r2SCAN run on Al3Zr5N (P63/mcm), (0001) surface finished: surface energy σ = 1.90 J m⁻²
r2SCAN run on AuLaCaSSe2 (Cmcm), 4 GPa finished: m_h* (harmonic average over directions) = 0.794 m_0
r2SCAN run on Ni4Ca3B4N3 (I4/mmm) finished: density ρ = 4.69 g/cc, energy above the lowest-energy combination of other phases = 16 meV/atom, crystal binding energy relative to isolated atoms = 5.45 eV atom⁻¹, density of states at the Fermi level = 0.33 per eV per atom
HSE06 + spin-orbit coupling run on B2 OsHf, mobile electrons finished: Seebeck coefficient at 300 K and a carrier concentration of 1e+18 cm⁻³ = 6 μV/K, Seebeck coefficient at 300 K and a carrier concentration of 1e+19 cm⁻³ = 6 μV/K, Seebeck coefficient at 300 K and a carrier concentration of 1e+20 cm⁻³ = 6 μV/K, Seebeck coefficient at 300 K and a carrier concentration of 1e+21 cm⁻³ = 3 μV/K
PET-OMat-S (machine-learned potential) run on Zn2HgCdTe4 (Cm) finished: VRH shear modulus G = 16.13 GPa, Hill-averaged Young's modulus = 42.31 GPa, Poisson's ratio (Hill) = 0.311, longitudinal acoustic velocity (polycrystalline average) = 3.134 km/s, isotropic aggregate V_S = 1.640 km/s, Debye temperature from elastic constants = 170.2 K
PBEsol run on BeCaO2 (I-42d), +1% biaxial strain in the (001) plane finished: photon energy at which the absorption coefficient reaches 10 μm⁻¹ = 5.600 eV, reflectivity at 589 nm = 10.99 %, refractive index at 589 nm = 1.992, k at 589 nm = 0.000, refractive index at 193 nm = 2.573, k at 193 nm = 0.719
r2SCAN run on CoPrB4 (I4/mmm) finished: bulk modulus K = 190 GPa
PBEsol run on InZn2MgCa (I-4m2) finished: bulk modulus K = 51 GPa
r²SCAN+rVV10 with HSE06 band edges run on ordered Mg0.25Cd0.75Te (P-43m), Cd(Mg) center, optimal growth conditions for forming the defect finished: defect formation energy E^f for a mid-gap Fermi level = -0.02 eV
r²SCAN+rVV10 run on indium monosulfide (010) [Pnnm]/strontium zirconate (110) [Pm-3m] interface, coincidence cell 2 finished: W_sep = 1.12 J m⁻², shortest interatomic distance across the interface = 2.09 Å, interfacial dipole = 1.50 eV
r²SCAN + spin-orbit coupling run on TlBr (Cmcm), electrons finished: Seebeck coefficient at 900 K and a carrier concentration of 1e+18 cm⁻³ = -606 μV/K, Seebeck coefficient at 900 K and a carrier concentration of 1e+19 cm⁻³ = -408 μV/K, Seebeck coefficient at 900 K and a carrier concentration of 1e+20 cm⁻³ = -221 μV/K, Seebeck coefficient at 900 K and a carrier concentration of 1e+21 cm⁻³ = -81 μV/K
r2SCAN run on Sn3ZnPt12 (P4/mmm) finished: G = 73.9 GPa, Young's modulus E = 200 GPa, Poisson ratio = 0.35, density ρ = 18 g/cc, bulk modulus under hydrostatic loading = 225 GPa, Ranganathan–Ostoja-Starzewski anisotropy index = 0.08
r2SCAN run on Pt2PdAl (Fmmm) finished: free-carrier plasma frequency = 4.57 eV, Fermi-surface rms average of v_F = 4.69 ×10⁵ m/s, electrical resistivity times electron MFP = 12.0 ×10⁻¹⁶ Ω m², smallest principal plasma frequency = 4.30 eV, maximum plasma frequency = 4.74 eV, ρλ along the most favorable axis = 11.2 ×10⁻¹⁶ Ω m²
HSE06 run on Ru3V (P63/mmc) finished: average DOS within approximately ±0.2 eV of the Fermi level = 1.068 states/eV per atom
r²SCAN with HSE06 band edges run on mullite-type Al4Bi2O9, V(O) center, at (x, y, z) = (0.14, 0.07, 0), Wyckoff 4g (remark: further charges may be stable) finished: (+/2+) charge transition level above the VBM = 2.43 eV, (+/2+) charge transition level below the CBM = 1.66 eV, (0/+) charge transition level above the VBM = 2.68 eV, donor ionization energy (0/+) = 1.42 eV
r2SCAN run on Al24Pt9Sc4 (P-1) finished: density of electronic states at ε_F = 0.21 per eV per atom
r2SCAN run on AuVNb2N (P4/mmm) finished: unscreened Drude plasma frequency ħω_p = 3.47 eV, minimum Drude plasma frequency over polarization directions = 2.48 eV, ħω of the lowest plasmon = 13.57 eV, percentage of solar radiation absorbed by an opaque slab = 44 %, daylight transmittance of a 10 nm film = 18 %, spectral extent of optical hyperbolicity = 0.00 eV
r2SCAN run on Rh3Y (P63/mmc), (11-20) surface finished: electron work function = 3.89 eV
r2SCAN run on gamma-tellurium(IV) oxide finished: average linear thermal expansion coefficient at 300 K = 16.9 ×10⁻⁶ K⁻¹, coefficient of thermal expansion at 300 K in the full quasiharmonic approximation = 19.0 ×10⁻⁶ K⁻¹, mean Gruneisen coefficient γ(300 K) = 0.65, thermal pressure coefficient at 300 K = 1.3 MPa/K, ZPE-induced relative change in equilibrium volume = 0.80 % of volume, average atomic volume at 300 K = 16.14 Å3/atom; vs experiment: volume 15.23 Å³/atom (diffraction); TeO2 (P43212): Grüneisen parameter 0.9 (295 K, from thermal expansion and heat capacity); TeO2 (amorphous): linear thermal expansion coefficient 15.5 10⁻⁶/K (glass, below glass transition)
r²SCAN with spin-orbit coupling run on Au2Mg3Sc (Pmc21) finished: Fermi-surface-averaged spin splitting in r²SCAN = 55 meV
r2SCAN run on bismuth sulphate (C2/c) finished: highest infrared-active longitudinal optical mode frequency = 1255 cm^-1
r²SCAN+rVV10 run on NaVP2Se6 (C2) finished: energy above the hull (EAH) = 0.0 meV/atom, crystal binding energy relative to isolated atoms = 3.52 eV atom⁻¹, density ρ = 4.15 g/cc
r2SCAN run on PdGaCrO6 (P42nm) finished: maximum sphere-projected spin moment = 1.12 Bohr magnetons, splitting between spin-up and spin-down bands averaged over the top 1 eV of filled states = 0.034 eV, mean spin-splitting energy over the first 1 eV of the unoccupied bands = 0.037 eV, energy change from the most favourable altermagnetic order to the most favourable competing order = 1.6 meV per magnetic atom
sX-LDA run on TlRhTaLi (F-43m) finished: atomic volume = 15.4 Å3/atom